Calculated properties

According to r²SCAN+rVV10, La4RuBi2 (I4/mmm) has an ε2^inter(3 eV) of 13 and an ε2^inter(5 eV) of 8.5.

At the r²SCAN level, LaIrAl (Pnma) shows a principal EFG component Vzz at the La site of 5.94 ×10²¹ V/m², an EFG asymmetry parameter η at the La site of 0.38, a magnitude of the La quadrupole coupling constant of 29.6 MHz, a highest-frequency La NQR line of 6.25 MHz, a principal EFG component Vzz at the Al site of -0.85 ×10²¹ V/m² and an EFG asymmetry parameter η at the Al site of 0.37.

According to r²SCAN, YBO2Se (Cmc21) has an index of refraction for a-polarized light of 2.174, a refractive index for light polarized along the b axis of 1.799 and an index of refraction for c-polarized light of 1.959.

According to r²SCAN, TaW (Cmmm) has a principal EFG component Vzz at the Ta site of 8.13 ×10²¹ V/m², an EFG asymmetry parameter η at the Ta site of 0.38, a magnitude of the Ta quadrupole coupling constant of 623 MHz, a highest-frequency Ta NQR line of 132 MHz, a principal EFG component Vzz at the W site of -6.39 ×10²¹ V/m² and an EFG asymmetry parameter η at the W site of 0.23.

According to r²SCAN+rVV10, Cu2CdSiSe3S (Pmn21) has a magnetization M of 0.0 μ_B/atom.

According to r²SCAN with HSE06 band edges, an oxygen monovacancy in CaAl2O4 (P21/m) (atomic position 2e: 0.64, 0.25, 0.07) (remark: further charges may be stable) has a ZPL (h⁺ capture at q = +1) of 3.59 eV, a Franck-Condon shift dFC for capture of a hole by a center of charge +1 of 1.59 eV, an average vibrational quantum for hole capture by a center of charge +1 of 73 meV, a HR factor S, lower limit (h⁺ capture, charge state +1) of 21.7, a ΔEb (classical, nonradiative hole capture, q = +1) of 0.64 eV and an Eem (radiative h⁺ capture, initial charge +1) of 2.01 eV.

At the r²SCAN+rVV10 level, RbKAuSb (Ama2) shows a m*h,b of 1.6 m_e, a hole effective mass along the a axis of 1.8 m_e and a hole effective mass along the c axis of 3.3 m_e.

At the HSE06 level, chlorine on the sulfur site in SnS2 (Fd-3m) shows a (1+/0) level relative to the valence band maximum of 2.03 eV and a (1+/0) level's depth below the conduction band minimum of 0.04 eV.

According to r²SCAN, Fe7Ni3 (C2/m) has a magnetization M of 2.2 μ_B/atom. As measured, Fe0.7Ni0.3 (alloy, fcc, Fm-3m) has a saturation moment per atom of 1.16 μB (powder, 5 K, 5 μm single-crystal particles, magnetization curve extrapolation).

According to optB88-vdW, Br substituting for Te (site 2 of 3) in HfPd2Te6 (P-3m1) (1 in 24) has a density of states within about 0.4 eV of the Fermi energy of 0.445 states/eV per atom.

At the HSE06 level, WCu3 (Immm) shows a formation energy of 0.6 eV per atom.

At the r²SCAN level, CuP15 (P21/c) shows a ρ of 2.50 g/cm3 and an atomization energy per atom of 3.46 eV per atom.

According to r²SCAN+SOC, Cu2HgSnS2TeSe (Cm) (remark: doubtful: it includes the strain energy of another functional's geometry) has a formation energy of -0.3 eV per atom.

According to r²SCAN+DMFT at 600 K with a fixed double counting, paramagnetic, MgMnB4 (Pbam) (double counting: fixed, bands: r2scan, kelvin: 600) has a PM-state E_gap (DMFT) of 0.0 eV, a long-lived local magnetic moment (DMFT) of 0.76 Bohr magnetons and a largest single-axis instantaneous local moment from dynamical mean-field theory of 1.97 Bohr magnetons.

At the r²SCAN level, Zr2Pd2Zn3 (C2/m) shows a bulk modulus of 135 GPa.

According to r²SCAN, the 119Sn Mössbauer spectrum of Pt4SnSi (R-3m) has an isomer shift at Sn nuclei (CaSnO3 or SnO2 standard) of 1.67 mm/s, a ΔEQ(Sn) of -1.53 mm/s, a principal EFG component Vzz at the Sn site of 18.5 ×10²¹ V/m² and an EFG asymmetry parameter η at the Sn site of 0.00.

According to r²SCAN, Ca3Ir7B2 (R-3m) has an ε2^inter(3 eV) of 10 and an ε2^inter(5 eV) of 6.0.

At the HSE06+SOC level, the junction between AlSb and InAs on In0.97Ga0.03As(110) shows a conduction band offset Ec(InAs) − Ec(AlSb) of -1.29 eV, a valence band offset Ev(AlSb) − Ev(InAs) of 0.283 eV, a calculated bandgap of AlSb of 1.32 eV and a calculated bandgap of InAs of 0.307 eV. Measurements on the interface of AlSb with InAs find a conduction band offset of 1.3 eV (AlSb's edge is the higher) and a valence band offset of 0.13 eV (AlSb's edge is the higher, (001) face).

According to LDA, Bi2Ge3O9 (P63/m) has an a-axis lattice constant of 6.845 Å and a c-axis length of 9.823 Å. Experiment gives it a = 7.006, c = 9.786 Å (diffraction).

According to HSE06, Be on Si's site in α-Si3N4 (P31c) (site 6c at 0.09 0.83 0.29) (remark: further charges may be stable) has a (0/1-) level relative to the valence band maximum of 0.79 eV, a (0/1-) level's depth below the conduction band minimum of 5.35 eV, a (1-/2-) level relative to the valence band maximum of 1.65 eV and a (1-/2-) level's depth below the conduction band minimum of 4.49 eV.

According to SevenNet-0 (machine-learned potential), VMn3Pd12 (P4/mmm) has a modulus of rigidity (Hill average) of 41.97 GPa, an E_VRH of 112.2 GPa, an elastic constant C11 of 144.4 GPa, an elastic constant C12 of 99.88 GPa, an elastic constant C13 of 100.2 GPa and an elastic constant C33 of 141.8 GPa.

According to WC, chalcopyrite AgAlSe2 ([110] axis strained uniaxially by +0.8%) has a cell volume per atom of 24 Å3/atom. In experiments on unstrained AgAlSe2 (I-42d), the volume is 23.83 Å³/atom (diffraction).

At the r²SCAN level, Bi3O5 (C2/m) (remark: has imaginary modes) shows a largest imaginary phonon frequency of -389 cm^-1.

According to r²SCAN, Zr6PdIn2 (P-62m) has a ħω_p of 2.22 eV, a root mean square (RMS) electron velocity on the Fermi surface of 2.14 ×10⁵ m/s, a ρλ of 23.8 ×10⁻¹⁶ Ω m², a lowest Drude plasma frequency of 1.62 eV, a maximum plasma frequency of 3.08 eV and a ρ × λ (best axis) of 14.0 ×10⁻¹⁶ Ω m².